DFT results

At the DFT-HSE06 level, a Mg-for-In substitution in hexagonal yttrium indate (space group P6<sub>3</sub>cm) shows a (+/2+) defect level above the top of the valence band of 0.21 eV, a (+/2+) defect level below the bottom of the conduction band of 3.38 eV, a (-/+) defect level above the top of the valence band of 0.98 eV and a (-/+) defect level below the bottom of the conduction band of 2.61 eV. At the DFT-r2SCAN level, CrRu7Si8 (space group R3) shows a ρ of 7.87 g/cm3, an energy relative to competing phases of -11 meV/atom, a cohesive energy (E<sub>coh</sub>) of 5.93 eV atom⁻¹ and a density of states at the Fermi level of 0.25 per eV per atom. According to DFT-PBEsol, dimanganese nitride (space group P-31m) has a N(E) within ~0.2 eV of E<sub>F</sub> of 0.928 states/eV per atom, a spin polarisation in the vicinity of the Fermi level of 4.10 %, a G<sub>Hill</sub> of 111.1 GPa, a Young's modulus (Voigt–Reuss–Hill average) of 286.4 GPa, a single-crystal elastic constant C11 of 343.3 GPa and a single-crystal elastic constant C12 of 143.4 GPa. At the DFT-r2SCAN level, the calcium lanthanum rhodium oxide Ca<sub>2</sub>LaRhO<sub>6</sub> (space group P2<sub>1</sub>/c) shows a ρλ product along the least favorable axis of 282 ×10⁻¹⁶ Ω m² and a spin polarization of the current of -100 %. According to DFT-r2SCAN, the strontium indium oxide Sr<sub>2</sub>In<sub>2</sub>O<sub>5</sub> (space group C2/m) has a valence-band separation E<sub>v1</sub> − E<sub>v2</sub> of 0.22 eV. At the r2SCAN+U level, the strontium cobalt rhodium oxide Sr<sub>3</sub>CoRhO<sub>6</sub> (space group C2/c) shows an E<sub>hull</sub> of 0.0 meV/atom and a ρ of 5.87 g/cm3. At the DFT-r2SCAN level, the cobalt germanide Co<sub>3</sub>Ge (space group Fm-3m) shows a calculated band gap of 0.00 eV. According to DFT-r2SCAN, Ta3In (space group P4/mmm) (+2.4% biaxial strain in the (100) plane) has a lowest Γ-point phonon frequency excluding acoustic modes (imaginary reported as negative) of 100.7 cm⁻¹. According to DFT-r2SCAN, a neutral S vacancy in B1 magnesium monosulfide (μ_S at the S-rich limit) has a formation energy of the unrelaxed defect of 4.87 eV and a ΔM<sub>tot</sub> of 0.0 μB. According to r2SCAN+rVV10 with HSE06 band edges, PbI2 on PtO2 (remark: this method failed a lab check: barrier for holes) has a valence band discontinuity ΔE<sub>v</sub> (positive if higher in PtO<sub>2</sub>) of -1.370 eV. At the r2SCAN-L level, AlZr2Au3 (space group P4/mmm) (remark: doubtful) shows a N(E) within ~0.2 eV of E<sub>F</sub> of 0.771 states/eV per atom. At the DFT-HSE06 level, Na<sub>3</sub>NpO<sub>4</sub>(OH)<sub>2</sub> (space group Fdd2) shows a high-frequency dielectric constant of 2.72, a n of 1.65, an optical birefringence of 0.055, a reflectivity below the band gap of 0.060 and an electronic dipole polarizability of 13.2 Å³ per formula unit. At the r2SCAN+SOC level, holes in barium bismuth vanadium oxide BaBiVO<sub>5</sub> (space group P-1) shows a maximum S²σ/τ at 300 K of 7.4 ×10¹⁰ W/(m K² s), a maximum S²σ/τ at 600 K of 14 ×10¹⁰ W/(m K² s) and a maximum S²σ/τ at 900 K of 15 ×10¹⁰ W/(m K² s). According to DFT-HSE06, Li<sub>2</sub>Au<sub>2</sub>SnPbO<sub>4</sub> (space group C2) has a ΔE<sub>f</sub> of -0.98 eV atom⁻¹. According to DFT-r2SCAN, Ta4VMo5 (space group P4/mmm) has a ΔE<sub>f</sub> of -0.16 eV atom⁻¹. According to r2SCAN+rVV10 shifted to the HSE06 gap, Tl3PmTb2S6 (space group C2/m) (remark: 4f levels left out) has a calculated absorption threshold measured from the band-gap energy of 0.86 eV, a threshold energy for direct absorption of 10 per micrometer of 3.70 eV, a 589 nm absorption coefficient due to k-conserving transitions of 0.00 per μm and an ideal solar conversion efficiency of a 0.5 micron thick PV cell without phonon-assisted absorption of 2.6 %. According to r2SCAN with HSE06 band edges, a Cr-for-Ca substitution in calcium silver phosphide CaAgP (space group P-62m) has a number of unpaired electrons in the 0 charge state of 4 and a number of unpaired electrons in the -1 charge state of 5. At the DFT-PBEsol level, the Ca-Ag-Cd compound Ca<sub>2</sub>AgCd (space group Fm-3m) shows a bulk modulus K of 39 GPa. At the DFT-r2SCAN level, orthorhombic lanthanum yttriate (space group Pnma) (remark: has imaginary modes) shows a wavenumber of the most imaginary phonon mode of -15 cm⁻¹, an ω<sub>max</sub> of 612 cm⁻¹ and a highest LO phonon frequency at Γ of 612 cm⁻¹. At the DFT-r2SCAN level, NaPrGeS<sub>4</sub> (space group P2<sub>1</sub>/m) shows a magnitude of e²qQ/h at the Ge site of 15.0 MHz and a highest ν<sub>NQR</sub>(Ge) of 2.49 MHz. According to r2SCAN+rVV10 with HSE06 band edges, Cu<sub>2</sub>CdGeSe<sub>4</sub>(001) covered by SrMg(100) (remark: this method failed a lab check: a barrier's change between two metals on one substrate) has an electron barrier height of 0.44 eV and a hole barrier height of 0.39 eV. According to r2SCAN shifted to the HSE06 gap, NaAc(CO<sub>3</sub>)<sub>2</sub> (space group Pmc2<sub>1</sub>) has a threshold energy for direct absorption of 1 per micrometer of 7.41 eV, a calculated absorption threshold measured from the band-gap energy of 0.70 eV, a threshold energy for direct absorption of 10 per micrometer of 8.18 eV, a 589 nm absorption coefficient due to k-conserving transitions of 0.00 per μm and an ideal solar conversion efficiency of a 0.5 micron thick PV cell without phonon-assisted absorption of 0.0 %. According to HSE06+BSE, K2PdH6 (space group Fm-3m) has a 589 nm refractive index with excitonic contributions included of 2.018. According to DFT-r2SCAN, BaCuSeF (space group P4/nmm) has a valence-band separation E<sub>v1</sub> − E<sub>v2</sub> of 0.00 eV. According to SevenNet-0 (machine-learned potential), the cesium potassium zinc arsenide Cs<sub>2</sub>K<sub>2</sub>ZnAs<sub>2</sub> (space group R-3m) (in the Cs<sub>2</sub>K<sub>2</sub>ZnSb<sub>2</sub> lattice) has a lowest Γ-point phonon frequency excluding acoustic modes (imaginary reported as negative) of 31.34 cm⁻¹. At the DFT-r2SCAN level, ditantalum carbide (space group P-31m) shows a ΔE<sub>f</sub> of -0.64 eV atom⁻¹. As measured, Ta2C (P-3m1) has a formation enthalpy of -51 kcal/mol, or -0.737 eV/atom (298 K). At the DFT-r2SCAN level, Sr2AuZn2 (space group C2/m) shows an electronic DOS at the Fermi energy of 0.58 per eV per atom. According to PET-OMAD-S (machine-learned potential), GaB<sub>5</sub>N<sub>3</sub>P<sub>3</sub> (space group Cm) has a mean atomic volume of 9.5 A^3/atom. According to r2SCAN+U, CrPaSiO<sub>6</sub> (space group P-31c) has a magnitude of the Cr spin magnetic moment with spin-orbit coupling of 2.51 μB. According to DFT-r2SCAN, the Co-Ti-Sn compound Co<sub>2</sub>TiSn (space group P6<sub>3</sub>/mmc) has a ΔE<sub>f</sub> of -0.25 eV atom⁻¹. When Co2TiSn (Fm-3m) is measured, the formation enthalpy is -154 kJ/mol (powder, 298 K, high-temperature direct synthesis calorimetry). According to DFT-r2SCAN, NaLaTc2O8 (space group I-4) has an electron effective mass in the ab plane of 1.7 mₑ and an effective electron mass in the c direction of 7.8 mₑ. At the PBEsol+SOC level, a (110) slab of plutonium telluride (space group Fm-3m) (film thickness 8.7 Å) shows a work function Φ of 3.21 eV.